Crystal, Symmetry, System, Theory, Remark, Result, lab value
P63/mmc MoTe2(0001) on R-3m RbPrSe2(10-14), -, -, r²SCAN+rVV10, -, ideal work of separation 0.326 J m-2; minimum interfacial distance 3.69 Å; potential step due to the interface dipole 0.255 eV, -
(001)-oriented orthorhombic Ba2Ca3Mg2 surface, "Cmmm, no. 65", terminated by a half layer of CaMg2 over Ba2Ca2, r2SCAN meta-GGA, -, mean in-plane tensile surface stress 0.3 N/m, -
tetragonal Ta3BC2, "I4/mmm, no. 139", -, r2SCAN meta-GGA, "metallic, and in good metals electrons carry most of the heat", B/G 1.43; longitudinal wave velocity 6.58 km s⁻¹; transverse speed of sound 3.96 km s⁻¹; Debye-averaged speed of sound 4.38 km s⁻¹; Debye characteristic temperature 579 K; glass limit of κ_lat 1.6 W/(m·K), -
LiRh(CO3)2, R-3, -, r2SCAN meta-GGA, -, Rh 4d orbital occupancy per atom 7.3; occupied Rh 4d band center relative to the valence band maximum -1.80 eV; C 2p orbital occupancy per atom 1.4; occupied C 2p band center relative to the valence band maximum -7.26 eV; O 2p orbital occupancy per atom 4.7; occupied O 2p band center relative to the valence band maximum -4.56 eV, -
CaNi4SbAs2, P4/mmm, -, r2SCAN meta-GGA, -, reflectance at 450 nm 42 %; reflectance at 550 nm 44 %; reflectance at 633 nm 49 %; reflectance at 650 nm 49 %, -
hexagonal Hf2Co12Si7, "P-6, no. 174", -, r2SCAN meta-GGA, -, shortest Co–Si bond length 2.18 Å; shortest Hf–Si bond length 2.81 Å, -
Li2O(111) (Fm-3m)/BN(0001) (P6_3/mmc) interface, -, -, r²SCAN+rVV10 with HSE06 band edges, -, Ev(Li2O) - Ev(BN) 1.55 eV; Ec(Li2O) - Ec(BN) 2.70 eV, -
monoclinic Fr3Rb2IO6, "C2/m, no. 12", -, r2SCAN meta-GGA, -, mean atoms-in-molecules (AIM) charge on Fr 0.84 e; mean atoms-in-molecules (AIM) charge on Rb 0.84 e; mean atoms-in-molecules (AIM) charge on I 3.51 e; mean atoms-in-molecules (AIM) charge on O -1.29 e, -
Ba3ZnRuIrO9, P-3m1, -, r2SCAN meta-GGA, "has imaginary modes; may be too low, without LO-TO splitting", maximum phonon frequency 756 cm-1, -
LaRh6Ge3As, P-6m2, -, r2SCAN meta-GGA, -, 11 component of the elastic stiffness tensor in Voigt notation 298 GPa; 12 component of the elastic stiffness tensor in Voigt notation 124 GPa; 13 component of the elastic stiffness tensor in Voigt notation 147 GPa; 33 component of the elastic stiffness tensor in Voigt notation 272 GPa; 44 component of the elastic stiffness tensor in Voigt notation 89.9 GPa, -
triclinic Tl2CoNp3O12, "P-1, no. 2", -, r²SCAN+U, -, computed Eg 1.37 eV, -
monoclinic CrCuTe4, "P2/m, no. 10", on the lattice of CrAuTe4, r2SCAN meta-GGA, -, net magnetization 0.50 μB per atom, -
chalcopyrite copper aluminium disulphide, -, -, HSE06 hybrid DFT, -, mass per unit volume 3.444 g/cm³; mean nearest-neighbour distance 2.279 Å; unit-cell edge length a 5.338 Å; lattice parameter c 10.47 Å; Al–neighbour distance averaged over the 4 closest atoms 2.260 Å, "density = 3.47 g/cm³ (chalcopyrite), a = 5.323 Å"
monoclinic zirconium tungstate (ZrW2O8), "C2/m, no. 12", -, r²SCAN+SOC, -, Eg (r2SCAN+SOC) 3.76 eV, ZrW2O8 (P213): band gap = 4.0 eV (powder)
Mg16GaAl12, Cm, -, r2SCAN meta-GGA, -, mean atoms-in-molecules (AIM) basin volume for Mg 8.1 Å^3; mean atoms-in-molecules (AIM) basin volume for Ga 31.9 Å^3; mean atoms-in-molecules (AIM) basin volume for Al 33.8 Å^3, -
monoclinic MgAg4, "C2/m, no. 12", -, r2SCAN meta-GGA, "metallic, and in good metals electrons carry most of the heat", B/G 3.18; longitudinal wave velocity 3.82 km s⁻¹; transverse speed of sound 1.80 km s⁻¹; Debye-averaged speed of sound 2.03 km s⁻¹; Debye characteristic temperature 232 K; glass limit of κ_lat 0.61 W/(m·K), -
P-1 HfZrO4(001) [baddeleyite (001)] on Fm-3m Cs2SnCl6(100), -, -, r²SCAN+rVV10 with HSE06 band edges, -, Ev(HfZrO4) - Ev(Cs2SnCl6) 0.0497 eV; Ec(HfZrO4) - Ec(Cs2SnCl6) 1.50 eV, -
monoclinic Sr2BiScO6, "P2_1/c, no. 14", Sc_Bi, r²SCAN with HSE06 band edges, -, unpaired electron count at charge 0 0.00; unpaired electron count at charge -1 1; unpaired electron count at charge -2 0.00, -
ZrTiGe, P-62m, -, DFT-LDA, -, density of states within about 0.2 eV of the Fermi energy 0.713 states/eV per atom, -
triclinic C13H11BF2N2O, "P-1, no. 2", -, r²SCAN+rVV10 shifted to the HSE06 gap, -, direct absorption onset at α = 1 μm⁻¹ 3.41 eV; computed absorption threshold measured from the band-gap energy 0.02 eV; direct absorption onset at α = 10 μm⁻¹ 3.43 eV; optical absorption coefficient for vertical transitions at a wavelength of 589 nm 0.00 per μm; ideal PCE at 0.5 μm absorber thickness (direct transitions only) 1.6 %, -
amorphous Zr77Al12Ti11 oxide, -, -, r²SCAN+rVV10, a learned potential made the glass; this method failed its lab check; its conductivities tend to be low, κAF at 100 K 0.485 W/(m·K); κAF at 150 K 0.703 W/(m·K); κAF at 200 K 0.861 W/(m·K); κAF at 250 K 0.972 W/(m·K); κAF at 400 K 1.15 W/(m·K); κAF at 500 K 1.20 W/(m·K), -
rhombohedral zirconium disulphide (ZrS2), "R-3m, no. 166", electrons in the conduction band, HSE06+SOC, -, (PF/τ)_max (300 K) 16 ×10¹⁰ W/(m K² s); (PF/τ)_max (600 K) 40 ×10¹⁰ W/(m K² s); (PF/τ)_max (900 K) 74 ×10¹⁰ W/(m K² s), -
cubic Nb6MoPt, "Pm-3, no. 200", -, r2SCAN meta-GGA, -, "abs. cross section per particle volume (small sphere in water, 400–700 nm) 11 μm²/μm³; abs. cross section per particle volume (small sphere in water, 700–1350 nm) 2.8 μm²/μm³", -
trigonal TaPt2SSe5, "P3m1, no. 156", -0.8% biaxial strain in the (0001) plane, r²SCAN+D3(BJ), -, minimum optical phonon frequency ω_min at the Γ point (imaginary modes negative) 19.34 cm-1, -